Calculated properties

At the PBE+U level, spinel zinc thiochromite in Fd-3m, No. 227 shows a μ_spin(Cr) of 2.91 μ_B. At the PBE level, L12 Pt₃Cr in Pm-3m, No. 221 shows a μ_spin(Cr) of 2.74 μ_B. As measured, Pt3Cr (Pm-3m) has an ordered moment of 2.88 μB (for Cr, polarized neutron diffraction). At the MS2 level, hexagonal chromium(I) hydride in P6₃/mmc, No. 194 shows a μ_spin(Cr) of 1.76 μ_B.